First-principles data

formula; symmetry; system; method; cell volume per atom [Å^3/atom]; measured
tetragonal NiPdIn4; P4/mmm; -; DFT-HSE06; 20.7; -
orthorhombic Nd3Os; Pnma; -; DFT-r2SCAN; 29.6; -
tetragonal FeZrO4; P4/mmm; -; r²SCAN+U; 10.4; -
epsilon-iron monosilicide; -; -; DFT-r2SCAN; 11.0; -
Ga3AlP4; P-4m2; -; DFT-r2SCAN; 20.3; -
K2Al(CO3)(PO4); P21/m; -; DFT-r2SCAN; 14.0; -
SmCoSi; P4/nmm; -; DFT-PBEsol; 17.7; -
TiTa8W2; C2/m; -; DFT-r2SCAN; 17.5; -
tetragonal bismuth oxyselenide; I4/mmm; -1% uniaxial deformation along [100]; PET-OMat-S (machine-learned potential); 19.0; unstrained Bi2O2Se (I4/mmm): volume = 18.49 Å³/atom (diffraction)
Ca3ScAlSb4; Cc; -; DFT-r2SCAN; 29.4; -
hexagonal CrRh5; P-62m; -; DFT-r2SCAN; 13.3; -
Pt2TiAl; I4/mmm; -; DFT-r2SCAN; 15.1; -
C2H6Zn; P21/c; at 4 GPa; PBEsol+D3(BJ); 7.1; -
orthorhombic Sc2GaTe; Cmcm; -; DFT-r2SCAN; 22.6; -
Sr0.75Ba0.25Gd2O4; Pnma; configurationally random alloy; DFT-r2SCAN; 15.4; -
tetragonal HfAu2; I4/mmm; -; DFT-r2SCAN; 18.3; -
Bi4Se3O4; Amm2; -; DFT-HSE06; 19.7; -
Y2Sc3Ni3; Pbcm; -; DFT-r2SCAN; 20.3; -
hexagonal TiAl2; P6_222; -; DFT-r2SCAN; 16.6; TiAl2 (Cmmm): volume = 16.09 Å³/atom (diffraction)
TlTaF6; R-3m; -; DFT-r2SCAN; 16.9; -
trigonal SrCaAu2Zn2; P-3m1; -; DFT-r2SCAN; 23.4; -
orthorhombic RbPaSnS4; Imma; -; r²SCAN+rVV10; 29.6; -
monoclinic Al3Ga2P2As3; Cm; -; DFT-r2SCAN; 21.8; -
trigonal CaCd2O3; P-3m1; -; PET-OMAD-S (machine-learned potential); 13.1; -